Computed values

Crystal  Symmetry  Case  Theory  Remark  Result  lab value
Ba2CdWO6  P-3m1  -  HSE06 hybrid DFT  -  formation energy -2.22 eV/atom  -
TiPI  P3m1  sheet, 2 layers  DFT-LDA  -  cleavage energy 0.41 J/m2  -
Li$_4$ZrTiN$_4$  P2  -  DFT (PBEsol)  -  mean linear thermal expansion at 300 K in the full quasi-harmonic approximation by PBEsol 14.4 10⁻⁶/K; share of the other modes' expansion at 300 K that stiffening modes cancel, by PBEsol 2 %  -
tantalum monoboride (TaB)  I4$_1$/amd  -  DFT (PBE)  -  bulk modulus 288 GPa  TaB (Cmcm): bulk modulus 302 GPa (compression measurement)
GeSiO4  P21  +3% biaxial strain in the (001) plane  DFT-LDA  -  mean electron effective mass 0.55 m_e  -
CsRuIrAs2  I-4m2  -  r2SCAN meta-GGA  -  resistivity at 300 K of a square wire 8 nm wide in r2SCAN 38.6 μΩ cm  -
rock-salt titanium monocarbide  Fm-3m  -  r2SCAN meta-GGA  -  phonon-limited resistivity at 300 K 11.7 μΩ cm  resistivity 60 μΩ cm (NaCl type)
ordered InSb$_{0.75}$P$_{0.25}$  P-43m  -  PET-OMAD-S (machine-learned potential)  -  volume 32.1 Å³/atom  -
VNb$_2$N$_3$  P-6m2  -  r2SCAN meta-GGA  -  density of states within about 0.2 eV of the Fermi level 0.106 states/eV per atom  -
BaPb2Cl6  P-62m  -  an optimally tuned hybrid (PBE-based, with a spin-orbit correction)  -  calculated excess of the least direct gap over the band gap, by the optimally tuned hybrid 0.16 eV  -
ordered Nb$_{0.5}$Ta$_{0.5}$O$_2$  Cm  two-dimensional (2D) nanosheet, 2 monolayers  PBE+D3(BJ)  -  cleavage energy 0.48 J/m2  -
SrRuN  P4$_2$/mmc  -  r²SCAN+rVV10  -  formation energy -0.42 eV/atom  -
VIr$_2$  Pnma  compare: mixture  BEEF-vdW against the same mixture  -  energy in BEEF-vdW above the mixture of its competing phases 53 meV per atom  -
NiPd2H  P-3m1  -  r2SCAN meta-GGA  -  largest atomic moment 1.10 μB; magnetisation 0.00 T; size of the spin polarisation at Fermi level 0.0 %; lead of parallel spins over the best other order -13 meV per magnetic atom  -
Ca$_3$Ga$_2$N$_4$  C2/c  -  r2SCAN meta-GGA  -  density 4.27 g/cm³; energy above competing phases -36 meV/atom; cohesive energy 4.39 eV/atom  density 4.211 g/cm³ (α, monoclinic, X-ray density)
2H-SnS2  P-3m1  +0.75% biaxial strain in the (0001) plane  PBE+D3(BJ)  -  strain normal to the (0001) plane -0.710 %  -
Sr2GaAsN4  P4mm  -  PET-OMat-S (machine-learned potential)  -  elastic constant C44 48.79 GPa  -
MnAsO$_4$·H$_2$O  C2/c  -  r²SCAN+U  -  density 3.66 g/cm³; energy above competing phases -27 meV/atom  -
AlB2-type ZrB2  P6/mmm  -  DFT (PBEsol)  -  resistivity from phonons at 300 K (in the basal plane) 4.461 μΩ cm; resistivity from phonons at 300 K (along c) 5.620 μΩ cm; electron-phonon coupling constant λ 0.114; electrons' mean free path at 300 K 51.11 nm  resistivity 9.2 μΩ cm (hexagonal), resistivity 9.2 μΩ cm (AlB2 type, 293 K)
defect chalcopyrite cadmium gallium sulfide  I-4  under 6 GPa  HSE03  -  calculated band gap 3.34 eV  CdGa2S4 (I-4) at ambient pressure: band gap 3.44 eV (298 K, direct; nature of gap disputed, absorption)
hexagonal close-packed magnesium metal  -  -3% equibiaxial strain in (0001)  r2SCAN meta-GGA  -  volume 21.9 Å³/atom  unstrained Mg (P63/mmc): volume 23.79 Å³/atom (diffraction)
Sn$_2$SeBr$_2$  P2$_1$/m  -  r²SCAN+rVV10  without LO-TO splitting  highest zone-center phonon frequency 179 cm-1  -
titanium(IV) sulfide (TiS$_2$)  P-3m1  two-dimensional (2D) nanosheet, 3 monolayers  DFT (PBE)  -  work function 5.87 eV  -
Ruddlesden-Popper distrontium titanate  -  -  HSE06 hybrid DFT  -  calculated least direct gap 3.72 eV  -